Simulation summary

| formula | symmetry | system | theory | remark | result | observed |
|---|---|---|---|---|---|---|
| RbKCaSnO4 | P2/m | - | HSE06 | - | theoretical Eg^dir 3.790 eV | - |
| TaCo₆Cu | No. 123 | +3% uniaxial strain parallel to [001] | MACE-MPA-0 (machine-learned potential) | - | energy relative to the unstrained structure 4.683 meV atom⁻¹; applied uniaxial stress (σ > 0 for tension) 4.869 GPa | - |
| Rb₂NaAl₃F₁₂ | No. 11 | - | r²SCAN | - | Vzz at the Na nucleus 0.60 ×10²¹ V/m²; EFG asymmetry (Na) 0.66; absolute value of eQV_zz/h at the sodium nucleus 1.52 MHz; highest pure quadrupole resonance frequency of sodium 0.813 MHz | - |
| Nd₂Mn₃Cu₉As₇ | No. 174 | - | r²SCAN | - | volume 16 Å3/atom | volume = 16.05 Å³/atom (173 K, diffraction) |
| ZrTaS4 | P2/m | - | r²SCAN+rVV10 | - | average partial charge on zirconium by Bader partitioning 2.08 e; average partial charge on tantalum by Bader partitioning 2.05 e; average partial charge on sulfur by Bader partitioning -1.03 e | - |
| Tl₂SrBr₄ | No. 12 | - | r²SCAN+rVV10 | - | formation enthalpy -1.5 eV atom⁻¹ | - |
| PtCoSi₄ | No. 166 | - | r²SCAN | - | volume 14 Å3/atom | - |
| AgW₃ | No. 225 | at the lattice parameters of FeW₃ | GGA-PBEsol | - | DOS within ~0.2 eV of EF 1.085 states/eV per atom; average electron speed at the Fermi level 2.664 10⁵ m/s | - |
| Ca₂LaTaN₄ | No. 31 | - | r²SCAN | - | strongest infrared line wavenumber 587 cm^-1; intensity of the strongest infrared line 2395 km/mol; total intensity of the IR-active modes 9168 km/mol; highest LO frequency of the IR-active modes 799 cm^-1 | - |
| ScHfB4 | P6/mmm | - | r²SCAN | - | ωp 5.5 eV; rms electron speed at EF 0.73 ×10⁶ m/s; ω_log 49 meV; λ-weighted rms phonon frequency √⟨ω²⟩ 60 meV; λ⟨(ħω)²⟩ 960 meV²; phonon energy ħω where cumulative λ(ω) reaches λ/2 62 meV | - |
| ErSb(100)/Ti₂C(100) | - | - | r²SCAN+rVV10 | - | work of separation W_sep 2.17 J/m²; shortest film–substrate distance 2.43 angstrom; Φ(ErSb) − Φ(Ti₂C) 0.281 eV | - |
| Si2N2O | Cmc21 | F on O's site next to a vacancy of N | r²SCAN | F_O–v_N can rearrange into a lower defect; at or just beyond a band edge in HSE06 | (2-/3-) CTL above the VBM 6.05 eV | - |
| Mo₃AsP₂ | No. 155 | R32-type order, 67% pairs of dissimilar atoms | r²SCAN | - | lattice parameter a 5.675 angstrom; c 9.685 angstrom; density 7.832 g cm⁻³; mean distance to the closest neighbouring atom 2.471 angstrom | - |
| C₁₄H₁₅NO₄ | No. 15 | - | r²SCAN+rVV10 | - | per-atom electron population of the occupied N(2p) states 4.2; band center ε_2p − E_VBM of occupied N states -7.01 eV | - |
| Cs2Cd2F4BrCl | I4mm | - | SevenNet-0 (machine-learned potential) | - | G_Hill 9.94 GPa; Young's modulus (Voigt–Reuss–Hill average) 26.31 GPa; elastic stiffness constant C11 43.60 GPa; elastic stiffness constant C12 18.91 GPa; elastic stiffness constant C13 16.46 GPa; elastic stiffness constant C33 34.56 GPa | - |
| MgCdPu2O8 | Cmmm | - | r²SCAN | - | splitting between the top valence band and the next same-spin band 0.13 eV | - |